Computed values

| formula | symmetry | method | result | experiment |
|---|---|---|---|---|
| Rb2Ti6O13 | C2/m | r2SCAN | phonon entropy Sph(50 K) 25 J/(mol K); phonon entropy Sph(100 K) 94 J/(mol K); phonon entropy Sph(200 K) 256 J/(mol K); phonon entropy Sph(298 K) 399 J/(mol K); phonon entropy Sph(600 K) 712 J/(mol K); phonon entropy Sph(1000 K) 966 J/(mol K) | - |
| Mn₁₃Ga₉ | C2/m | r2SCAN | distance to the convex hull 35 meV per atom; E_coh 3.25 eV/atom; DOS at EF 0.65 per eV per atom; γ_bare 33.4 mJ/(mol K²); density ρ 6.86 g/cm^3 | - |
| ZrCo₂Cu | P4/mmm | r2SCAN | distance to the convex hull 194 meV per atom; E_coh 4.79 eV/atom; DOS at EF 0.42 per eV per atom; γ_bare 3.96 mJ/(mol K²); density ρ 8.67 g/cm^3 | - |
| Bi₄VTe₇ | P3̄m1 | r²SCAN+rVV10 | constant-volume heat capacity at 50 K 176 J/(mol K); constant-volume heat capacity at 100 K 256 J/(mol K); constant-volume heat capacity at 200 K 287 J/(mol K); constant-volume heat capacity at 298 K 294 J/(mol K); constant-volume heat capacity at 600 K 298 J/(mol K); constant-volume heat capacity at 1000 K 299 J/(mol K) | - |
| Y₆Pt₁₃Al₄ | Im3̄m | r2SCAN | constant-volume heat capacity at 50 K 218 J/(mol K); constant-volume heat capacity at 100 K 402 J/(mol K); constant-volume heat capacity at 200 K 513 J/(mol K); constant-volume heat capacity at 298 K 545 J/(mol K); constant-volume heat capacity at 600 K 566 J/(mol K); constant-volume heat capacity at 1000 K 570 J/(mol K) | - |
| AgCuCr4Se8 | F-43m | r2SCAN | phonon entropy Sph(50 K) 50 J/(mol K); phonon entropy Sph(100 K) 162 J/(mol K); phonon entropy Sph(200 K) 350 J/(mol K); phonon entropy Sph(298 K) 479 J/(mol K); phonon entropy Sph(600 K) 715 J/(mol K); phonon entropy Sph(1000 K) 892 J/(mol K) | - |
| CrRhAs | P-62m | r2SCAN | distance to the convex hull 0.0 meV per atom; E_coh 4.37 eV/atom; DOS at EF 0.35 per eV per atom; γ_bare 2.46 mJ/(mol K²); density ρ 8.51 g/cm^3 | Sommerfeld coefficient = 33 mJ/(mol K²) (at low temperatures, from the heat capacity, on a single crystal) |
| Br₂Cl | Cmcm | r²SCAN+rVV10 | distance to the convex hull 122 meV per atom; E_coh 1.40 eV/atom; DOS at EF 0.36 per eV per atom; γ_bare 2.52 mJ/(mol K²); density ρ 3.54 g/cm^3 | - |